DFT results

Formula; Space group; Method; Isotropic shear modulus [GPa]; Isotropic Young's modulus [GPa]; Isotropic Poisson's ratio; Elastic constant C11 [GPa]; Elastic constant C12 [GPa]; Elastic constant C13 [GPa]; experiment
rock-salt magnesium sulphide; -; revPBE; 49.3; 120; 0.216; 130; 40.6; 40.6; -
chalcopyrite copper gallium selenide; -; BLYP; 27.2; 68.8; 0.267; 72.6; 37.4; 37.5; -
fluorite cadmium(II) fluoride; -; r²SCAN0; 37.1; 101; 0.357; 200; 76.5; 76.5; shear modulus = 32.62 GPa (fluorite, 295 K, Hill average of single-crystal constants, ultrasonic pulse), Poisson's ratio = 0.358 (fluorite, 295 K, Hill average of single-crystal constants, ultrasonic pulse), C11 = 182.7 GPa, C12 = 67 GPa (cubic)
α-magnesium bismuthide; P3̄m1; r²SCAN+D4; 18.2; 47.8; 0.311; 72.3; 36.1; 20.7; shear modulus = 13.4 GPa (resonant ultrasound spectroscopy), Young's modulus = 36 GPa (by resonant ultrasound spectroscopy)
cubic cerium dioxide; -; r²SCAN+D3; 80.4; 212; 0.319; 369; 108; 108; shear modulus = 82.7 GPa (cubic fluorite, ceramic, ultrasonic shear sound speed and XRD density), Young's modulus = 200 GPa (ceramic, 297 K), Poisson's ratio = 0.3 (fluorite, 298 K), C11 = 403 GPa (Brillouin scattering), C12 = 105 GPa (Brillouin scattering)
rock-salt barium sulphide; Fm3̄m; r²SCAN0; 26.9; 67.6; 0.256; 102; 18.2; 18.2; -
ZnTm; Pm3̄m; r²SCAN+D4; 42.2; 106; 0.260; 109; 56.3; 56.3; shear modulus = 38.1 GPa (single crystal, 300 K, Hill average of measured single-crystal elastic constants), Young's modulus = 97 GPa (single crystal, 300 K, Hill average of measured single-crystal elastic constants), Poisson's ratio = 0.27 (single crystal, 300 K, Hill average of measured single-crystal elastic constants), C11 = 103 GPa (300 K), C12 = 55.2 GPa (at 300 K)
xenotime holmium orthophosphate; -; vdW-DF-cx; 66.7; 175; 0.311; 292; 32.0; 100; Young's modulus = 170 GPa (polycrystal, 98% dense), Poisson's ratio = 0.299 (polycrystal, 98% dense)
half-Heusler titanium cobalt antimonide; -; rev-vdW-DF2; 76.7; 196; 0.279; 268; 87.1; 87.1; Young's modulus = 196 GPa (sound velocities)
pyrite-type manganese disulfide; -; B3LYP; 34.1; 86.0; 0.261; 102; 38.7; 38.7; -
chalcopyrite silver thiogallate; -; optB88-vdW; 18.0; 49.4; 0.369; 82.8; 56.2; 54.7; shear modulus = 19 GPa, Young's modulus = 52 GPa, Poisson's ratio = 0.37, C11 = 87.9 GPa (tetragonal, single crystal, 298 K), C12 = 58.4 GPa (tetragonal, single crystal, 298 K), C13 = 59.6 GPa (average of published measurements)
NdPO4; P21/c; HSE06; 59.8; 154; 0.288; 258; 72.7; 78.2; shear modulus = 63 GPa (polycrystal), Young's modulus = 164 GPa (polycrystal)
fcc strontium; -; PBEsol; 7.27; 18.3; 0.258; 15.5; 11.2; 11.2; shear modulus = 6.08 GPa (fcc, 298 K, annealed), Young's modulus = 16 GPa (fcc), Poisson's ratio = 0.28 (fcc, polycrystal), C11 = 17 GPa (from measured phonon spectra), C12 = 12.04 GPa (from measured phonon spectra)
wurtzite beryllia; P6₃mc; B3LYP; 169; 403; 0.196; 460; 119; 84.0; shear modulus = 161.8 GPa (bromellite, ultrasonic), Young's modulus = 400 GPa (ceramic, hot pressed), Poisson's ratio = 0.252 (ceramic, 99.5% pure, density 2.86 g/cm3, acoustic microscopy pulse echo), C11 = 470 GPa (bromellite, 298 K), C12 = 126.5 GPa (wurtzite, single crystal, 298 K, adiabatic), C13 = 88.48 GPa (single crystal)
orthorhombic LaGaO3; Pnma; revPBE+D3; 79.6; 205; 0.287; 241; 99.8; 105; -